Simulation summary

Compound, Symmetry, System, Theory, Result, measured
Ca2Pd6Bi, C2/m, -, DFT (r2SCAN), energy above hull 46 meV/atom; cohesive energy 3.97 eV/atom; states at Fermi level 0.48 per eV per atom; unenhanced Sommerfeld coefficient 10.08 mJ/(mol K²); density 8.69 g/cm³; formation energy with spin-orbit coupling -0.504 eV/atom, -
TiWP2, P-3m1, -, PBEsol+DMFT, electronic heat capacity coefficient γ 4.728 mJ/(mol K²), -
CaAuZnGe2, I-4m2, -, DFT (r2SCAN), energy above hull 47 meV/atom; cohesive energy 3.39 eV/atom; states at Fermi level 0.20 per eV per atom; unenhanced Sommerfeld coefficient 2.40 mJ/(mol K²); density 7.59 g/cm³; formation energy with spin-orbit coupling -0.454 eV/atom, -
NaMn3AlO8, R-3m, -, "a learned potential, quasi-harmonic to first order, at constant pressure, without any electrons' part, on a structure that the potential relaxed and DFT didn't", heat capacity at constant pressure at 300 K by a learned potential 230 J/(mol K), -
AgAlGeS4, I-4, -, DFT (r2SCAN), vibrational entropy (50 K) 28.7 J/(mol K); vibrational entropy (100 K) 73.5 J/(mol K); vibrational entropy (200 K) 150.5 J/(mol K); vibrational entropy (298 K) 208.6 J/(mol K); vibrational entropy (600 K) 322.0 J/(mol K); vibrational entropy (1000 K) 408.8 J/(mol K), -
Sr2Pt3, Cmce, -, DFT (r2SCAN), energy above hull 0.0 meV/atom; cohesive energy 5.07 eV/atom; states at Fermi level 0.26 per eV per atom; unenhanced Sommerfeld coefficient 3.10 mJ/(mol K²); density 10.89 g/cm³; formation energy with spin-orbit coupling -0.905 eV/atom, -
MgRuSn2, Cmcm, -, DFT (r2SCAN), energy above hull 16 meV/atom; cohesive energy 3.82 eV/atom; states at Fermi level 0.24 per eV per atom; unenhanced Sommerfeld coefficient 2.24 mJ/(mol K²); density 7.59 g/cm³; formation energy with spin-orbit coupling -0.185 eV/atom, -
LaY4In5, P4/mmm, -, DFT (r2SCAN), energy above hull 17 meV/atom; cohesive energy 3.86 eV/atom; states at Fermi level 0.48 per eV per atom; unenhanced Sommerfeld coefficient 11.3 mJ/(mol K²); density 6.49 g/cm³, -
Sc2Se, Pnma, -, DFT (r2SCAN), energy above hull 89 meV/atom; cohesive energy 4.66 eV/atom; states at Fermi level 0.84 per eV per atom; unenhanced Sommerfeld coefficient 5.91 mJ/(mol K²); density 4.56 g/cm³, -
Ni2Zn, P2/m, -, DFT (r2SCAN), energy above hull 31 meV/atom; cohesive energy 3.73 eV/atom; states at Fermi level 0.74 per eV per atom; unenhanced Sommerfeld coefficient 5.25 mJ/(mol K²); density 9.04 g/cm³, -
CrNiIr2, Pmmm, -, DFT (r2SCAN), energy above hull 83 meV/atom; cohesive energy 5.70 eV/atom; states at Fermi level 1.08 per eV per atom; unenhanced Sommerfeld coefficient 10.20 mJ/(mol K²); density 15.89 g/cm³; formation energy with spin-orbit coupling -0.111 eV/atom, -
Zr2MoAg, P4/mmm, -, DFT (r2SCAN), energy above hull 34 meV/atom; cohesive energy 5.05 eV/atom; states at Fermi level 0.83 per eV per atom; unenhanced Sommerfeld coefficient 7.80 mJ/(mol K²); density 8.24 g/cm³, -
dicobalt boride (Co2B), I4/mcm, "+1% strain along [110], no Poisson relaxation", PBEsol+DMFT, electronic heat capacity coefficient γ 32.46 mJ/(mol K²), unstrained Co2B (I4/mcm): Sommerfeld coefficient 13.401 mJ/(mol K²)
V4IrNi3, R-3m, P = 4.5 GPa, PBEsol+DMFT, electronic heat capacity coefficient γ 46.712 mJ/(mol K²), -
TaMoSi3C5, P3m1, -, PBEsol+DMFT, electronic heat capacity coefficient γ 5.92 mJ/(mol K²), -
Tl2InNpO6, Fm-3m, -, DFT (r2SCAN), energy above hull 112 meV/atom; cohesive energy 4.67 eV/atom; states at Fermi level 0.16 per eV per atom; unenhanced Sommerfeld coefficient 3.7 mJ/(mol K²); density 9.48 g/cm³; formation energy with spin-orbit coupling -1.878 eV/atom, -
La6AgAu3, P2_1/m, -, DFT (r2SCAN), energy above hull 38 meV/atom; cohesive energy 4.25 eV/atom; states at Fermi level 0.83 per eV per atom; unenhanced Sommerfeld coefficient 19.7 mJ/(mol K²); density 8.59 g/cm³; formation energy with spin-orbit coupling -0.594 eV/atom, -
SnI2O6F2, P2_1, -, r2SCAN+rVV10, vibrational entropy (50 K) 24 J/(mol K); vibrational entropy (100 K) 73 J/(mol K); vibrational entropy (200 K) 168 J/(mol K); vibrational entropy (298 K) 246 J/(mol K); vibrational entropy (600 K) 411 J/(mol K); vibrational entropy (1000 K) 544 J/(mol K), -
FeNi2, C2/m, -, DFT (r2SCAN), energy above hull 72 meV/atom; cohesive energy 4.71 eV/atom; states at Fermi level 0.77 per eV per atom; unenhanced Sommerfeld coefficient 5.46 mJ/(mol K²); density 8.72 g/cm³, "FeNi2 (awaruite, Pm-3m): density 8.1 g/cm³ (natural mineral, specific gravity, minor Co, S and SiO2)"
La4IrPd2, C2/m, -, DFT (r2SCAN), energy above hull 57 meV/atom; cohesive energy 5.15 eV/atom; states at Fermi level 0.75 per eV per atom; unenhanced Sommerfeld coefficient 12.46 mJ/(mol K²); density 7.93 g/cm³; formation energy with spin-orbit coupling -0.706 eV/atom, -
Mo2Ag2NiAl3, P4mm, -, PBEsol+DMFT, electronic heat capacity coefficient γ 31.416 mJ/(mol K²), -
Mg2Cd3Se5, I-4m2, -, PET-OMAD-S (machine-learned potential), lowest optical phonon at the zone centre (negative if imaginary) 32.74 cm⁻¹; mean linear thermal expansion coefficient at 300 K 4.274 10⁻⁶/K; mean Grüneisen parameter at 300 K 0.438; heat capacity at constant pressure at 300 K 237.3 J/(mol K); entropy at 298.15 K 407.3 J/(mol K), -
Mo2Ga2C, P6_3/mmc, [0001] axis strained uniaxially by -1.6%, PBEsol+DMFT, electronic heat capacity coefficient γ 5.000 mJ/(mol K²), -
ZrV2B2, I4/mmm, -, PBEsol+DMFT, electronic heat capacity coefficient γ 7.050 mJ/(mol K²), -
WTi2S2Se4, P3m1, -, PBEsol+DMFT, electronic heat capacity coefficient γ 2.358 mJ/(mol K²), -
DyMnSi, Pnma, -, DFT (r2SCAN), states at Fermi level 0.73 per eV per atom; unenhanced Sommerfeld coefficient 5.13 mJ/(mol K²); density 7.16 g/cm³; net moment without 4f moments 0.00 μB per formula unit, -
hexagonal Mn3Sn, -, -, DFT (r2SCAN), vibrational entropy (50 K) 11.6 J/(mol K); vibrational entropy (100 K) 45.2 J/(mol K); vibrational entropy (200 K) 100.8 J/(mol K); vibrational entropy (298 K) 138.0 J/(mol K); vibrational entropy (600 K) 206.0 J/(mol K); vibrational entropy (1000 K) 256.4 J/(mol K), -
PtPd2, I4/mmm, -, DFT (PBEsol), lowest optical phonon at the zone centre (negative if imaginary) 118.5 cm⁻¹; mean linear thermal expansion coefficient at 300 K 9.359 10⁻⁶/K; mean Grüneisen parameter at 300 K 2.293; heat capacity at constant pressure at 300 K 76.83 J/(mol K); entropy at 298.15 K 112.68 J/(mol K), -
Ti3Au, P4/mmm, in the Zr3Au lattice, PBEsol+DMFT, electronic heat capacity coefficient γ 19.948 mJ/(mol K²), -
Fe2CoNiGe8, Immm, (010) in-plane biaxial strain of +1.6%, PBEsol+DMFT, electronic heat capacity coefficient γ 32.18 mJ/(mol K²), -
CrSiF6·4H2O, P2_1/c, -, r2SCAN+U+rVV10, vibrational entropy (50 K) 28 J/(mol K); vibrational entropy (100 K) 84 J/(mol K); vibrational entropy (200 K) 200 J/(mol K); vibrational entropy (298 K) 300 J/(mol K); vibrational entropy (600 K) 534 J/(mol K); vibrational entropy (1000 K) 736 J/(mol K), -
cubic SrVO3, Pm-3m, [110]–[001] shear strain: +4.5%, PBEsol+DMFT, electronic heat capacity coefficient γ 7.875 mJ/(mol K²), "SrVO3 (Pm-3m): Sommerfeld coefficient 8.2 mJ/(mol K²) (from about 0.5 to 20 K, by heat-pulse calorimetry, on a polycrystal)"